First-principles data

Crystal & Symmetry & System & Method & Atomic volume [Å³ per atom] & observed \\
\hline
TcCuF6 & R-3, #148 & (0001) biaxial strain, ε = +1.5% & r2SCAN & 12.4 & - \\
skutterudite cobalt triphosphide & - & - & r2SCAN-L & 14.4 & volume 14.33 Å³/atom (diffraction) \\
Cs2SrSnI6 & P2_1/c, #14 & - & r2SCAN & 46.8 & - \\
Rb2Hg2IrO6 & P-1 & - & r2SCAN & 17.9 & - \\
InZnF3 & Pm-3m, #221 & - & HSE06 & 14.4 & - \\
CsAgSe & P4/nmm, #129 & - & PET-MAD-S 1.6 (machine-learned potential) & 30.6 & - \\
VWMnCo9 & R3m & - & r2SCAN & 11.4 & - \\
WCr3 & P4/mmm, #123 & - & r2SCAN & 13.3 & - \\
V3P & Pm-3n, #223 & - & PBEsol & 11.9 & - \\
Nb9Te4Se2 & C2/m, #12 & - & r2SCAN+D3(BJ) & 21.4 & - \\
BaCu2Te2 & Pnma, #62 & - & r2SCAN & 25.9 & - \\
Rh & Fm-3m & - & SevenNet-0 (machine-learned potential) & 14.3 & volume 13.75 Å³/atom (diffraction) \\
Cs3BiBr6 (cesium hexabromobismuthate(III)) & P4_2/m, #84 & - & r2SCAN+rVV10 & 38.4 & - \\
C40 vanadium disilicide & - & - & r2SCAN & 12.5 & volume 12.82 Å³/atom (diffraction) \\
Er5Ga3 & P6_3/mcm, #193 & - & r2SCAN+rVV10 & 24.8 & volume 24.96 Å³/atom (diffraction) \\
LiAc4CuO8 & Cmmm, #65 & - & r2SCAN & 15.9 & - \\
BaOsSi & P4/nmm & - & optB86b-vdW & 25.0 & - \\
NiSbTe & Pmn21 & - & AM05 & 21.3 & - \\
CaZrO3 (calcium zirconate) & P4/mbm, #127 & - & LDA & 12.6 & CaZrO3 (Pm-3m): volume 12.99 Å³/atom (diffraction) \\
NbRh3 & Pm-3m, #221 & - & revTPSS & 14.3 & volume 14.34 Å³/atom (diffraction) \\
Hf4Ru3Co & Pmmm & -1% biaxial strain in the (001) plane & PET-OMat-S (machine-learned potential) & 16.6 & - \\
K2BaMoWO8 & R3m, #160 & - & CHGNet 0.3.0 (machine-learned potential) & 18.5 & - \\
Tutton salt Cs2Mg(SeO4)2·6H2O & - & - & r2SCAN & 12.4 & - \\
Y2Pt4CuAs3 & P-4m2 & - & r2SCAN & 18.3 & - \\